Within r2SCAN+rVV10, amorphous Ge49Sb7Se22Te22 (remark: a learned potential made the glass) is found to have a vibrational entropy at 300 K of 5.08 k_B per atom and a zero-point energy of 24.3 meV/atom. ZnRu2O6 (space group P321) was studied in r2SCAN, where its isochoric heat capacity (50 K) equals 14.4 J/(mol K), its isochoric heat capacity (100 K) equals 54.9 J/(mol K), its isochoric heat capacity (200 K) equals 128.7 J/(mol K), its isochoric heat capacity (298 K) equals 168.3 J/(mol K), its isochoric heat capacity (600 K) equals 207.9 J/(mol K) and its isochoric heat capacity (1000 K) equals 217.8 J/(mol K). Within r2SCAN+rVV10, Zr3Se2 (space group I4/mmm) is found to have an energy above hull of 65 meV/atom, a cohesive energy of 5.90 eV/atom, a states at Fermi level of 0.33 per eV per atom, an unenhanced Sommerfeld coefficient of 3.90 mJ/(mol K²) and a density of 6.62 g/cm³. Within r2SCAN, Fe5Pt6Zn (space group C2/m) is found to have an energy above hull of 12 meV/atom, a cohesive energy of 5.28 eV/atom, a states at Fermi level of 0.41 per eV per atom, an unenhanced Sommerfeld coefficient of 11.5 mJ/(mol K²), a density of 14.98 g/cm³ and a formation energy with spin-orbit coupling of -0.359 eV/atom. PdTe2 (palladium ditelluride) (space group Pa-3) was studied in PBEsol+DMFT, where its electronic heat capacity coefficient γ equals 4.359 mJ/(mol K²). Measurements on PdTe2 (P-3m1) find a Sommerfeld coefficient of 6 mJ/(mol K²) (from 0.4 to 3 K, from the normal state's heat capacity, on a single crystal). Within r2SCAN, YScSb (space group P4/nmm) is found to have an energy above hull of 0.0 meV/atom, a cohesive energy of 4.58 eV/atom, a states at Fermi level of 0.63 per eV per atom, an unenhanced Sommerfeld coefficient of 4.47 mJ/(mol K²), a density of 5.50 g/cm³ and a formation energy with spin-orbit coupling of -1.011 eV/atom. Zr2Pt2AlSb (space group I-42d) was studied in r2SCAN, where its isochoric heat capacity (50 K) equals 40.2 J/(mol K), its isochoric heat capacity (100 K) equals 93.0 J/(mol K), its isochoric heat capacity (200 K) equals 130.2 J/(mol K), its isochoric heat capacity (298 K) equals 140.4 J/(mol K), its isochoric heat capacity (600 K) equals 147.0 J/(mol K) and its isochoric heat capacity (1000 K) equals 148.8 J/(mol K). RhCu3 (space group Pmmm) was studied in PBEsol+DMFT, where its electronic heat capacity coefficient γ equals 10.888 mJ/(mol K²). YSc4Hf (space group Amm2) was studied in r2SCAN, where its energy above hull equals 64 meV/atom, its cohesive energy equals 4.37 eV/atom, its states at Fermi level equals 1.20 per eV per atom, its unenhanced Sommerfeld coefficient equals 16.98 mJ/(mol K²), its density equals 4.84 g/cm³ and its formation energy with spin-orbit coupling equals 0.061 eV/atom. CaAuPdGe2 (space group I-4m2) was studied in PBEsol+DMFT, where its electronic heat capacity coefficient γ equals 5.315 mJ/(mol K²). Within r2SCAN, Co2NiSi (space group P4/mmm) is found to have an energy above hull of 56 meV/atom, a cohesive energy of 4.96 eV/atom, a states at Fermi level of 0.35 per eV per atom, an unenhanced Sommerfeld coefficient of 3.36 mJ/(mol K²) and a density of 7.95 g/cm³. Within r2SCAN+rVV10, BaAu4As2 (space group C2/m) is found to have an energy above hull of 130 meV/atom, a cohesive energy of 3.72 eV/atom, a states at Fermi level of 0.25 per eV per atom, an unenhanced Sommerfeld coefficient of 4.06 mJ/(mol K²), a density of 10.65 g/cm³ and a formation energy with spin-orbit coupling of -0.347 eV/atom.